First-principles data

[r²SCAN] YF3(10-11) in P-3c1, 2 F termination above F: surface energy = 0.88 J/m²
[SevenNet-l3i5 (machine-learned potential)] TiIrGeSi in Cmmm: volume = 14.6 Å³ per atom
[r²SCAN] Ti4Ga2S in C2/m: density of states within about 0.2 eV of the Fermi level = 0.717 states/eV per atom
[HSE06+BSE] AlSCl in R3m, ε_[11-20] = -0.8%, uniaxial: binding energy of the lowest direct exciton = 0.586 eV, energy of the lowest bright exciton = 4.578 eV, onset of strong absorption (10 per μm) = 4.504 eV, reflectance at 589 nm = 12.68 %, refractive index at 589 nm = 2.106
[WC] SnS in Pm-3m: volume = 20.9 Å³ per atom; vs measured: SnS (Pnma): volume 24.19 Å³/atom (diffraction)
[r²SCAN] SrCaSn in Pnma, at 600 K: frequency below which heat is carried (50%) = 42 cm-1, frequency below which heat is carried (90%) = 78 cm-1
[r²SCAN] Mn2Pd2Au5 in Cc: volume = 16.4 Å³ per atom
[r²SCAN] MnRhP in P-62m: states at the Fermi level = 0.27 per eV per atom